Computed values

formula & space group & case & lab value & theory & remark & volume [Å³ per atom] \\
\hline
ZrTiPt2Pd4 & P4/mmm & - & - & DFT-r2SCAN & - & 16 \\
BaSc4Al5 & P4/mmm & - & - & DFT-r2SCAN & - & 22 \\
La12YIn3 & P4/mmm & - & - & DFT-r2SCAN & - & 34 \\
ordered In0.4Ga0.2Al0.4As & Imm2 & - & - & DFT-PBEsol & - & 25 \\
L12 AuCu3 & Pm-3m & - & volume 13.08 Å³/atom (diffraction) & EAM (force field) & - & 13 \\
Fe3Co2PdNi6 & Pm & - & - & PET-OMat-S (machine-learned potential) & - & 11 \\
C10H10CdCl2N2 & P21/c & - & - & r2SCAN+rVV10 & - & 11 \\
Co2TiAl & P4/mmm & - & - & optB88-vdW & - & 12 \\
Rb3K2IrO6 & C2/m & - & - & DFT-r2SCAN & - & 18 \\
CuHgCo2S4 & P2/m & - & - & DFT-r2SCAN & - & 17 \\
NiTe & R-3m & - & NiTe (P63/mmc): volume 18.45 Å³/atom (diffraction) & rVV10 & - & 22 \\
Ca2Sc2O5 & P4/mmm & - & - & DFT-r2SCAN & - & 14 \\
Ca3MoO6 & R-3 & - & - & r2SCAN+rVV10 & - & 14 \\
antifluorite Li2S & Fm-3m & - & volume 15.62 Å³/atom (diffraction) & DFT-r2SCAN & - & 15 \\
RbAg2CuBr4 & Pmn21 & - & - & r2SCAN+rVV10 & - & 28 \\
K2CAs2 & C2/m & - & - & DFT-HSE06 & - & 32 \\
Pd3HgH & Pm-3m & - & - & DFT-r2SCAN & - & 13 \\
InV2O6 & C2/m & - & - & r2SCAN+rVV10 & - & 11 \\
Cs2KCu3P2 & R-3m & - & - & r2SCAN+rVV10 & - & 27 \\
V2TiSiC4 & P3m1 & +2.25% uniaxial strain along [0001] & - & DFT (LDA) & - & 11 \\
Ti3S2Se4 & P3m1 & - & - & rVV10 & - & 22 \\
RhSc3S6 & R-3 & - & - & DFT-PBEsol & - & 19 \\
CaVMnP2 & I-4m2 & - & - & PET-OMat-S (machine-learned potential) & - & 17 \\
CoRhGaAl & F-43m & - & - & DFT-r2SCAN & - & 13 \\
Mg4Pt2InGa & P-6m2 & - & - & DFT-r2SCAN & - & 19 \\
ScMgZrAl & F-43m & - & - & DFT-r2SCAN & - & 20 \\
DyPtGe2 & Immm & - & volume 19.13 Å³/atom (diffraction) & DFT-r2SCAN & - & 19 \\
TlBiF4 & R-3m & - & - & DFT-r2SCAN & doubtful: two programs disagree under PBEsol & 18 \\
VPS4 & P-1 & - & - & r2SCAN+rVV10 & - & 20 \\
WAlO4 & C2/m & - & volume 9.78 Å³/atom (diffraction) & GAM & - & 10 \\
InGa4PSb4 & I-4 & - & - & DFT-PBEsol & - & 28 \\
TaPdAl & I4mm & - & - & DFT-r2SCAN & - & 15 \\